DFT results

formula & space group & case & measured & functional & remark & result \\
\hline
HgZnTe2 & Pmn21 & - & - & r2SCAN+SOC & - & r2SCAN+SOC band gap 0.32 eV \\
triclinic NiBa₂Te₄O₁₀Cl₂ & P1̄, No. 2 & at 300 K & - & r2SCAN+U & - & median v_g (heat carriers, lowest-κ direction) 1.3 km/s; median lifetime of phonons carrying heat along the worst-conducting direction 12 ps \\
MgSeO4 & Cmce & - & - & r²SCAN & - & c_v at 298 K 0.646 J/g·K \\
trigonal VRbSbI₆ & P312, No. 149 & Sb-121 Mossbauer data & - & r2SCAN+rVV10 & - & antimony isomer shift referenced to InSb -8.51 mm/s; Sb Mössbauer quadrupole coupling constant e²qQ -0.63 mm/s; principal EFG component V_zz at the Sb site 1.43 ×10²¹ V/m²; asymmetry parameter of the electric field gradient at Sb 0.17 \\
hexagonal Al₂GaZn & P6₃/mmc, No. 194 & - & - & r²SCAN & - & plasma frequency 9.91 eV; root mean square (RMS) electron velocity on the Fermi surface 13.7 ×10⁵ m/s; figure of merit ρ_0λ 7.33 ×10⁻¹⁶ Ω m²; minimum plasma energy ħω_p 9.32 eV; maximum plasma frequency 10.98 eV; ρλ product along the best axis 6.66 ×10⁻¹⁶ Ω m² \\
tetragonal PtMoNb₁₄ & P4/mmm, No. 123 & - & - & r²SCAN & - & width of the hyperbolic region 0.00 eV; ⟨ε_2^inter⟩ (800–2500 nm) 46 \\
non-crystalline B₀.₇₆₈C₀.₀₈₅N₀.₁₄₆:H (18 at.% H, 1.759 g/cm3) & - & - & - & r2SCAN+rVV10 & a learned potential made the glass; this method failed its lab check; its conductivities tend to be low & vibrational thermal conductivity at 100 K in the Allen–Feldman model 0.332 W/m-K; vibrational thermal conductivity at 150 K in the Allen–Feldman model 0.537 W/m-K; vibrational thermal conductivity at 200 K in the Allen–Feldman model 0.721 W/m-K; vibrational thermal conductivity at 250 K in the Allen–Feldman model 0.874 W/m-K; vibrational thermal conductivity at 400 K in the Allen–Feldman model 1.17 W/m-K; vibrational thermal conductivity at 500 K in the Allen–Feldman model 1.28 W/m-K \\
Sc2ZrTaNi8Ga4 & Imm2 & - & - & PBEsol & - & enthalpy of formation -0.56 eV/atom \\
rhombohedral AlGaIrCa & R3m, No. 160 & - & - & r²SCAN & - & enthalpy of formation -0.68 eV/atom \\
hexagonal BaZrSi₃O₉ (barium zirconium silicate) & P6̄c2, No. 188 & at 300 K & - & r²SCAN & - & frequency below which phonons contribute 50% of κ_L 52 1/cm; frequency below which phonons contribute 90% of κ_L 302 1/cm \\
tetragonal Co₂NiSi₃ & P4/mmm, No. 123 & - & - & LDA & - & DOS within ~0.2 eV of E_F 0.652 states/eV per atom \\
monoclinic AlGa₃N₄ & Cm, No. 8 & Gaᵢ & - & r2SCAN with HSE06 band edges & further charges may be stable & double donor level (+2/+1) above E_v 2.35 eV; double donor level (+2/+1) below E_c 1.38 eV; donor level (+1/0) above E_v 3.69 eV; donor level (+1/0) below E_c 0.04 eV \\
cubic Nb₃Sb₂Te₅ & I4̄3m, No. 217 & - & - & HSE06 & - & computed direct gap E_g^dir 1.50 eV \\
rhombohedral LaAlO3 & R-3c & N on O's site next to Si on Al's site & - & r²SCAN & N_O–Si_Al(+5) may not be converged & pair binding energy for N(O)⁺⁴ + Si(Al)⁺¹ → (N(O)-Si(Al))⁺⁵ (> 0 is attractive) -0.52 eV \\
tetragonal Al₄CON₂ & I4̄2m, No. 121 & - & - & r²SCAN & - & highest longitudinal piezoelectric constant e 0.40 C m⁻²; maximum d_33 over all directions 1.2 pC/N; maximum shear piezoelectric charge constant 2.2 pC/N; hydrostatic piezoelectric strain coefficient (magnitude) 0.0 pC/N; effective g_33 along the optimum direction 14.8 mV m/N; largest squared electromechanical coupling coefficient for thickness vibration 0.5 % \\
Ca3Ga5 & Cmcm & - & - & r²SCAN & - & Drude plasma frequency 2.9 eV; rms Fermi velocity 0.55 ×10⁶ m/s; N(E_F) for both spins 0.25 per eV per atom; electron-phonon coupling strength 0.25; transport EPC parameter 0.25; phonon energy at 50% of the integrated transport EPC strength λ_tr 17 meV \\
delafossite AgScO2 & R-3m & N on O's site, in equilibrium with the phases into which the crystal would decompose & - & r2SCAN with HSE06 band edges & - & formation energy at the VBM for charge state +1 4.85 eV; formation energy at the VBM for charge state 0 5.39 eV; formation energy at the VBM for charge state -1 6.54 eV \\
rhombohedral Pt₄PdS₈ & R3̄m, No. 166 & at 600 K & - & r²SCAN & - & phonon frequency below which 50% of the heat is carried for a grain size of 100 nm 55 1/cm; phonon frequency below which 90% of the heat is carried for a grain size of 100 nm 210 1/cm \\
tetragonal NiCo & I4₁/amd, No. 141 & - & - & r²SCAN & - & computed E_g 0.00 eV \\
orthorhombic In₄Au₂EuCa & Amm2, No. 38 & - & - & r²SCAN & - & enthalpy of formation -0.65 eV/atom \\
Sc2O2S & P63/mmc & (10-10) surface, ending in half a plane of S over ScO & - & r²SCAN & - & shift of the outer S atoms toward the vacuum, relative to the slab midplane 0.04 Å \\
tetragonal PdNi₂Hf₂ & P4/mbm, No. 127 & - & - & r²SCAN & - & enthalpy of formation -0.59 eV/atom \\
tetragonal BiSnCa₂ & P4/mmm, No. 123 & - & - & r2SCAN+rVV10 & - & volume-specific absorption cross-section σ_abs/V of a small sphere in H₂O (400–700 nm) 27 μm²/μm³; volume-specific absorption cross-section σ_abs/V of a small sphere in H₂O (700–1350 nm) 2.5 μm²/μm³ \\
orthorhombic Bi₂Be₃P₄ & Pna2₁, No. 33 & - & - & r2SCAN+rVV10 & - & volumetric mass density 5.28 g/cm³; decomposition energy (negative if stable) 247 meV/atom; E_coh per atom 3.48 eV/atom \\
LiBaCeS3 & Cmcm & - & - & r2SCAN+rVV10 & - & E_hull 0.0 meV/atom; E_coh per atom 5.13 eV/atom; volumetric mass density 4.20 g/cm³ \\
tetragonal AuPd₂Fe & P4/mmm, No. 123 & spins up-up-down & - & LDA & - & magnetization M 0.28 μB/atom \\
tetragonal EuOI (europium oxyiodide) & P4/nmm, No. 129 & - & - & r2SCAN+D3(BJ) & - & computed E_g 0.00 eV \\
monoclinic UZnPbO₅ & C2/c, No. 15 & - & - & r2SCAN shifted to the HSE06 gap & - & static index of refraction (electronic only) 2.12; high-frequency dielectric constant 4.47; n(589 nm) 2.18; double refraction at long wavelengths 0.138; birefringence value (Δn) at λ = 589 nm 0.143; Abbe number V_d 23 \\
La4N2O & R-3m & (11-20) surface, 5.4 Å film & - & HSE06 & - & computed E_g 0.00 eV \\
Bi3Se2S2Cl & C2/m & - & - & r2SCAN shifted to the HSE06 gap+SOC & - & static index of refraction (electronic only) 4.04; high-frequency dielectric constant 16.3; n(589 nm) 4.63; double refraction at long wavelengths 0.360; birefringence value (Δn) at λ = 589 nm 1.257; photon energy at which the direct absorption coefficient reaches 1 μm⁻¹ 0.73 eV \\
orthorhombic MgTe₂ (magnesium ditelluride) & Pnnm, No. 58 & - & MgTe2 (Pa-3): volume = 28.89 Å³/atom (diffraction) & r2SCAN+rVV10 & - & volume 30.0 Å^3/atom \\
tetragonal Ga₃AgAs₂Se₂ & P4̄m2, No. 115 & hole carriers & - & r2SCAN+SOC & The undoped crystal's own electrons and holes change the coefficient by 10 μV/K or more up to 10¹⁸ per cm³ at 600 K and up to 10¹⁹ at 900 K, and the second set's often at heavier doping and lower temperature too. Those values, of which some even have their sign reversed, hang on the gap, and on giving electrons and holes the same relaxation time. r2SCAN usually makes a gap too narrow. HSE06 gives these bands a gap of 0.87 eV & absolute Seebeck coefficient S(T = 900 K) at doping level N = 1e+18 cm⁻³ -156 μV K⁻¹; absolute Seebeck coefficient S(T = 900 K) at doping level N = 1e+19 cm⁻³ 262 μV K⁻¹; absolute Seebeck coefficient S(T = 900 K) at doping level N = 1e+20 cm⁻³ 311 μV K⁻¹; absolute Seebeck coefficient S(T = 900 K) at doping level N = 1e+21 cm⁻³ 142 μV K⁻¹ \\